Task: estimate the HSE06 result for LiZn2F5 [Cmcm].
Answer: calculated band gap 6.59 eV

Q: What does r2SCAN give for ZrRh5 [P2/m, no. 10]?
A: The calculated band gap is 0.00 eV.

Experimentally, TlTaS3 (Pnma) has a band gap of 0.78 eV (chain structure of edge-sharing double octahedra, powder, optical measurement).
Task: estimate the r²SCAN0 result for TlTaS3 [Pnma] (on the r2SCAN structure).
Answer: calculated band gap 1.92 eV

Task: estimate the GLLB-SC result for Zn3S2Se [P31m, no. 157].
Answer: calculated band gap 3.08 eV

Q: What does HSE06 give for Cu5AgAl6Si11P20Se4 [P1, no. 1] (no spin)?
A: The calculated band gap is 1.97 eV.

As measured, Bi2Ga4O9 (Pbam) has a band gap of 2.75 eV (powder).
Q: What does evGW0 give for Bi2Ga4O9 [Pbam]?
A: The calculated band gap is 5.13 eV.

Task: estimate the HSE12s+SOC result for a (11-20)-oriented SrPtZn surface [P-6m2, no. 187] (8.6 Å film).
Answer: calculated band gap 0.00 eV

Task: estimate the r²SCAN+rVV10 result for Cu3PdBr8 [C2/m, no. 12].
Answer: calculated band gap 0.43 eV

Q: What does HSE06+D3 give for C4H6Cl10Ge4 [P-1, no. 2] (+1% uniaxial strain along [010])?
A: The calculated band gap is 5.35 eV.

Task: estimate the HSE06 result for Ca2NiPaO6 [C2/m, no. 12].
Answer: calculated band gap 2.41 eV

Q: What does r2SCAN give for a (010)-oriented FeAsTe surface [P21/c, no. 14] (9.1 Å film)?
A: The calculated band gap is 0.15 eV.

Task: estimate the r²SCAN+rVV10 result for Ge2ZrTiO8 [Imm2, no. 44].
Answer: calculated band gap 2.15 eV